Calculated properties

When Y$_3$Re$_2$O$_{10}$ (space group C2/m) is calculated with r2SCAN meta-GGA, the energy above hull (E$_{hull}$) is 48 meV atom⁻¹, the E$_{coh}$ is 6.53 eV per atom, the density is 7.39 g/cm3 and the E$_{form}$ (SOC) is -2.798 eV per atom.
We ran r²SCAN+rVV10 on SiCl$_4$ (space group P2$_1$/c) and found that its energy offset between the first and second valence bands is 0.00 eV.
When Na$_2$AgAs (space group Cmcm) is calculated with HSE06 with spin–orbit coupling, the undoped conductivity σ along lattice vector a divided by scattering time τ at 600 K is 3.2e-05 ×10¹⁸ per Ω m s, the undoped conductivity σ along lattice vector a divided by scattering time τ at 900 K is 0.0030 ×10¹⁸ per Ω m s, the relaxation-time-normalized electrical conductivity of the undoped crystal parallel to the b axis at 600 K is 1.9e-05 ×10¹⁸ per Ω m s, the relaxation-time-normalized electrical conductivity of the undoped crystal parallel to the b axis at 900 K is 0.0026 ×10¹⁸ per Ω m s, the intrinsic electrical conductivity in the c direction divided by the relaxation time at 600 K is 0.00011 ×10¹⁸ per Ω m s and the intrinsic electrical conductivity in the c direction divided by the relaxation time at 900 K is 0.012 ×10¹⁸ per Ω m s.
When InAl$_4$P$_5$ (space group Imm2) (strained +4.5% in shear between [100] and [001]) is calculated with r2SCAN meta-GGA (remark: without LO-TO splitting), the ω$_{max}$(Γ) is 452 cm⁻¹.
When Cs$_4$K$_3$BaCl$_8$ (space group R$\bar{3}$m) is calculated with r²SCAN+rVV10, the Cl 3p orbital occupancy per atom is 5.8 and the barycentre of the filled part of the Cl 3p band referenced to the Fermi energy is -6.39 eV.
When Ca$_2$LaAgSe$_4$ (space group P2/m) is calculated with HSE06 hybrid DFT, the calculated E$_g$^dir is 2.10 eV and the calculated fundamental gap including spin–orbit effects is 1.74 eV.
In experiments on LiCo2P3O10 (P21/m), the volume is 10.77 Å³/atom (293 K, diffraction). We ran r²SCAN+U on LiCo$_2$P$_3$O$_{10}$ (space group P2$_1$/m) and found that its volume is 10.9 Å³/atom.
We ran HSE06 with spin–orbit coupling on PMCA Cu$_2$ZnSnS$_4$ and found that its S$_{undoped}$(600 K) is -385 μV/K and its S$_{undoped}$(900 K) is -254 μV/K.
When LaVN$_3$ (space group P1) is calculated with r2SCAN meta-GGA, the effective LO phonon energy ħω_LO is 56 meV.
When Y4RuSe2 (space group Cmcm) is calculated with r²SCAN+rVV10, the R at λ = 450 nm is 35 %, the R at λ = 550 nm is 40 %, the R at λ = 633 nm is 41 % and the R at λ = 650 nm is 41 %.
When La$_4$Ga$_2$Si$_5$ (space group P2/m) is calculated with r2SCAN meta-GGA, the bulk modulus K is 74 GPa.
When TmRhAl (space group Pnma) is calculated with r2SCAN meta-GGA (remark: 4f levels left out), the calculated energy gap is 0.00 eV.